Computed values

Q: What does r2SCAN give for BaPu(AsO4)2 [C2/m]?
A: The shortest As–O bond length is 1.66 Å, the shortest Pu–O bond length is 2.18 Å and the shortest Ba–O bond length is 2.74 Å.

Task: estimate the LDA result for sodium fluoride [I4/mmm].
Answer: frequency of the lowest Γ-point optical mode (negative values denote imaginary frequencies) 103.0 cm^-1

Task: estimate the r2SCAN result for Cu1 Ir1 Sr1 Zn1 [R3m].
Answer: frequency of the lowest Γ-point optical mode (negative values denote imaginary frequencies) 62.63 cm^-1

Q: What does WC give for Al3 As4 In2 P1 [Imm2]?
A: The formation enthalpy is -0.37 eV per atom.

Q: What does r2SCAN give for Ge1 Pt1 Te1 [Pca2₁]?
A: The E(VB) − E(VB−1) is 0.42 eV.

Task: estimate the r2SCAN+rVV10 result for C1 Cl2 La2 [P-3m1].
Answer: atomic volume 26.0 Å³ per atom

Q: What does r2SCAN give for Ca3 O6 Tl2 [Pbam]?
A: The calculated minimum direct band gap with spin-orbit coupling is 1.09 eV.

Task: estimate the SevenNet-l3i5 (machine-learned potential) result for Fe1 Hf2 Mn3 [R-3m] ([0001] axis strained uniaxially by +1%).
Answer: frequency of the lowest Γ-point optical mode (negative values denote imaginary frequencies) 98.47 cm^-1

Q: What does r2SCAN give for Cs2 Ir1 O6 Rb3 [C2/m]?
A: The occupation n_5p per Cs atom is 5.9, the mean energy of the filled cesium 5p states measured from the Fermi level is -8.39 eV, the occupation n_4p per Rb atom is 5.9, the mean energy of the filled rubidium 4p states measured from the Fermi level is -11.29 eV, the occupation n_5d per Ir atom is 5.9 and the mean energy of the filled iridium 5d states measured from the Fermi level is -5.49 eV.

Task: estimate the HSE06 result for Pdᵢ diffusion in bixbyite scandium oxide (neutral).
Answer: migration barrier for 3D percolation 0.77 eV

Q: What does r2SCAN give for Ir1 La2 Si1 [Amm2]?
A: The Fermi-level DOS projected onto La 5d orbitals (per eV per La atom) is 0.91, the Fermi-level DOS projected onto La 4f orbitals (per eV per La atom) is 0.11, the Fermi-level DOS projected onto Ir 5d orbitals (per eV per Ir atom) is 0.49 and the Fermi-level DOS projected onto Si 3p orbitals (per eV per Si atom) is 0.49.

Q: What does r2SCAN shifted to the HSE06 gap give for Cs3 Ir1 Li1 O4 [C2/c]?
A: The calculated energy difference ΔE (absorption onset minus band gap) is 0.05 eV, the direct absorption onset at α = 10 μm⁻¹ is 3.00 eV, the direct optical absorption coefficient α at λ = 589 nm is 0.00 per μm and the ideal solar cell efficiency for a 0.5 μm thick absorber with direct absorption only is 5.1 %.

Task: estimate the PBEsol result for O2 Pb1 Ti2 [I4/mmm].
Answer: density of electronic states g(E) within roughly 0.4 eV on either side of the Fermi level 0.758 states/eV per atom, spin polarisation in the vicinity of the Fermi level 37.67 %, highest phonon frequency at q = 0 for the cell used in the calculation 600.2 cm^-1 and max. atomic spin moment ms 0.390 μ_B

Task: estimate the r2SCAN+U result for Mg4 Mn1 O5 [I4/m].
Answer: atomic volume 9.7 Å³ per atom

Task: estimate the HSE06 result for As2 Cs2 Pt1 S6 [P-3].
Answer: calculated minimum vertical gap between the valence and conduction bands 2.12 eV, calculated band gap with SOC 1.62 eV and calculated minimum direct band gap with spin-orbit coupling 2.17 eV

Task: estimate the revTPSS result for Rb4MgP2 [R-3m].
Answer: calculated direct gap Eg,dir 0.753 eV

Task: estimate the r2SCAN with spin–orbit coupling result for free carriers (electrons) in Lu2 O5 Ti1 [C2/c].
Answer: absolute Seebeck coefficient S(T = 600 K) at doping level N = 1e+18 cm⁻³ -789 uV/K, absolute Seebeck coefficient S(T = 600 K) at doping level N = 1e+19 cm⁻³ -590 uV/K, absolute Seebeck coefficient S(T = 600 K) at doping level N = 1e+20 cm⁻³ -392 uV/K and absolute Seebeck coefficient S(T = 600 K) at doping level N = 1e+21 cm⁻³ -196 uV/K

Task: estimate the r2SCAN+U result for MgCrBO4 [Pnma].
Answer: elastic stiffness C44 147 GPa, elastic stiffness C55 113 GPa and elastic stiffness C66 91.2 GPa

Task: estimate the r2SCAN result for Ag2Ga5Al5 [C2/m].
Answer: Bader volume averaged over Ag sites 22.0 Å3, Bader volume averaged over Ga sites 19.8 Å3 and Bader volume averaged over Al sites 13.7 Å3

Task: estimate the r2SCAN+rVV10 result for C₆H₂₆As₂Mn₃N₈S₆ [P-1].
Answer: atomic volume 10.6 Å³ per atom
Measurements on it find a volume of 11.07 Å³/atom (293 K, diffraction).

Q: What does r2SCAN with HSE06's shift give for amorphous Se-Ge-S-Sb (23 at.% Ge, 13 at.% S and 11 at.% Sb, balance Se) (remark: a learned potential made the glass)?
A: The n at 1550 nm is 2.511.

Q: What does r2SCAN give for Ga1 La2 [Pnma]?
A: The interband part of Im ε(ω) at a photon energy of 3 eV is 12 and the interband part of Im ε(ω) at a photon energy of 5 eV is 5.2.

Q: What does r2SCAN give for Nb1 Pd9 Sn2 [P4/mmm]?
A: The Nb-site Vzz is 1.21 ×10²¹ V/m², the Nb-site field-gradient asymmetry parameter is 0.00, the magnitude of CQ(Nb) is 9.35 MHz and the max. NQR freq. (Nb) is 1.56 MHz.

Task: estimate the r2SCAN with spin–orbit coupling result for CrFe2 [P-3m1].
Answer: mL(Cr) with spins along the c direction -0.022 μ_B and orbital moment μL of Cr for spins parallel to the a axis -0.003 μ_B

Task: estimate the r2SCAN result for Ag1 Pd5 Y3 [P6₃/mcm].
Answer: bandwidth of hyperbolic dispersion 0.00 eV and average interband ε₂ between 800 and 2500 nm 32

Q: What does r2SCAN-L give for Pd2Sn [P63/mmc]?
A: The density of electronic states g(E) within roughly 0.2 eV on either side of the Fermi level is 0.428 states/eV per atom.

Q: What does r2SCAN give for the (170) surface of La2Au5Al8Si2 [Cmmm] (ending in AlSi over Al)?
A: The surface formation energy is 1.24 J/m².

Q: What does r2SCAN shifted to the HSE06 gap give for Cr4 Cu2 Mg1 S8 [R-3m]?
A: The zero-frequency electronic refractive index is 3.00, the high-frequency dielectric constant is 9.00, the n(589 nm) is 3.58, the double refraction at long wavelengths is 0.008, the birefringence at a wavelength of 589 nm is 0.119 and the direct absorption onset at α = 1 μm⁻¹ is 1.66 eV.

Task: estimate the r2SCAN+rVV10 result for Cd1 Cu3 S5 Sb1 [C222₁].
Answer: formation enthalpy -0.37 eV per atom

Task: estimate the r2SCAN+rVV10 result for Hg1 I3 Sc1 [C2/m].
Answer: atomic volume 41.1 Å³ per atom

Task: estimate the HSE06 result for As2 Be1 Rb4 [R-3m].
Answer: calculated VBM–CBM gap 1.37 eV

Q: What does r2SCAN with spin–orbit coupling give for TlCl2 [I41/a]?
A: The spin-splitting energy ΔE (VB) is 0.00 meV, the valence-band spin-splitting coefficient α is 0.00 eV Å, the conduction-band spin splitting is 0.00 meV and the k-linear conduction-band spin-splitting coefficient is 0.00 eV Å.